Curie temperature: theory against experiment

La2NiMnO6 (P21/c): calculated: r²SCAN+U fit to orders, Monte Carlo 271 K | experiment: 288 K (roughly, by SQUID magnetometry, on a single crystal)
NiPdF6 (R-3): calculated: r²SCAN+U fit to orders, Monte Carlo 12 K; HSE06 fit to orders, Monte Carlo, by the fit to orders in HSE06 8 K; r²SCAN+U 12 K | experiment: 6 K
alpha-VO(SO4) (P4/n): calculated: r²SCAN+U fit to orders, Monte Carlo 7 K; r²SCAN+U+rVV10 6.2 K; r²SCAN+U+rVV10 fit to orders, Monte Carlo 6 K | experiment: 4.2 K (α, approximate, ferrimagnetic)
CrGeTe3 (R-3): calculated: r²SCAN+rVV10 127 K; r²SCAN+rVV10 fit to orders, Monte Carlo 127 K | experiment: 30 K (bilayer); 68 K (bulk, approximate); 61 K (bulk, approximate); 66 K (by heat capacity, on a single crystal)
EuPt2 (Fd-3m): calculated: r²SCAN+U 159 K | experiment: 105 K; 100 K (by resistivity, heat capacity and magnetisation, on a single crystal)
NaBa2OsO6 (Fm-3m): calculated: r2SCAN 138 K | experiment: 6.8 K (double perovskite)
Na2NiFeF7 (Imma): calculated: r²SCAN+U 87 K | experiment: 90 K (weberite type); 88 K (weberite)